Calculated properties

compound; symmetry; functional; site-resolved spin magnetic moment of Ni [μB]; experiment
hexagonal dinickel phosphide; -; optB88-vdW; 0.00; -
γ′-trinickel aluminide; Pm-3m; r²SCAN0; 0.62; ordered moment = 0.075 μB (cubic Cu3Au type (L1_2), for Ni, magnetisation)
La4Ni3O10 (La-4310); Cmce; HSEsol; 1.43; -